First-principles data

crystal & symmetry & system & method & V/N [Å3/atom] & lab value \\
\hline
ordered Ti$_2$Mo$_{0.5}$W$_{0.5}$SeTe$_5$ & Cm & -2% [010] uniaxial strain & r2SCAN+rVV10 & 26 & - \\
LuGe & Cmcm & - & DFT-LDA & 20 & - \\
milotaite (PdSbSe) & - & - & optB86b-vdW & 22 & volume 21.08 Å³/atom (diffraction) \\
BaY2Cl8 & C2/c & - & r2SCAN+rVV10 & 27 & - \\
LiBSe2 & I-42d & - & DFT-LDA & 17 & - \\
Li$_4$CdN$_2$ & C2/m & biaxially strained by -1.2% in the (0001) plane & r2SCAN+D4 & 11 & - \\
Sb$_2$O(SO$_4$)$_2$ & P4$_1$2$_1$2 & - & r2SCAN+rVV10 & 14 & volume 14.23 Å³/atom (diffraction) \\
MnCu3 & Pm-3m & - & r2SCAN meta-GGA & 12 & - \\
Sc$_3$RuCu$_2$ & P4/mmm & - & vdW-DF2 & 18 & - \\
La5Hg2 & C2/c & - & r2SCAN meta-GGA & 33 & - \\
Rb2ZnGeSe4 & I-42m & -1% biaxial strain in the (100) plane & DFT-LDA & 26 & - \\
Cs2AlCl5 & P4/mmm & - & HSE06 hybrid DFT & 34 & - \\
ordered In$_{0.8}$Al$_{0.2}$P$_{0.8}$As$_{0.2}$ & I$\bar{4}$m2 & - & r2SCAN meta-GGA & 25 & - \\
ScZrAl2 & Pmmm & - & r2SCAN meta-GGA & 19 & - \\
Li$_2$In$_2$AlGe$_2$As & Imm2 & - & r2SCAN meta-GGA & 22 & - \\
Hf5NbRh4 & P4/mmm & - & DFT (PBEsol) & 17 & - \\
hexagonal Pd2Ge & P-62m & - & DFT-LDA & 14 & - \\
Ca4Ag3Ge & R-3m & +0.8% uniaxial strain along [11-20] & SevenNet-l3i5 (machine-learned potential) & 25 & - \\
RuS$_6$ & P2$_1$/c & - & optB86b-vdW & 21 & - \\
KCuMn$_2$Br$_8$ & P$\bar{3}$ & - & r2SCAN+U+rVV10 & 28 & - \\
cubic cesium tin trichloride & Pm$\bar{3}$m & - & BEEF-vdW & 37 & volume 33.35 Å³/atom (diffraction) \\
magnesium thioaluminate (MgAl$_2$S$_4$) & P$\bar{4}$2m & - & PET-MAD-S 1.6+D3(BJ) (machine-learned potential) & 21 & MgAl2S4 (Pnma): volume 19.10 Å³/atom (diffraction) \\
ordered Ga$_{0.8}$In$_{0.2}$ & C2/m & - & r2SCAN meta-GGA & 21 & - \\
ordered NbSe$_{0.75}$S$_{0.25}$ & P$\bar{6}$m2 & at 5 GPa & PET-OMat-S (machine-learned potential) & 17 & - \\
Si$_3$O$_3$(PO$_4$)$_2$ & P1 & - & r2SCAN+rVV10 & 13 & - \\
BeHfN$_2$ & P3m1 & - & DFT (PBEsol) & 10 & - \\
TcPdO$_4$ & P2$_1$/c & biaxially strained by +3% in the (001) plane & DFT (PBEsol) & 11 & - \\
Pt$_2$V$_8$O$_{15}$ & C2/c & - & r2SCAN meta-GGA & 11 & - \\
ScPt$_7$ & Fm$\bar{3}$m & - & SCAN & 15 & - \\
Ca5Al2P6 & Pbam & - & r2SCAN meta-GGA & 22 & - \\
Li$_3$Ni$_5$O$_{10}$ & P1 & - & r2SCANh & 9 & - \\
Rb3Sc2AlSb3H3 & R3 & - & DFT (PBEsol) & 29 & - \\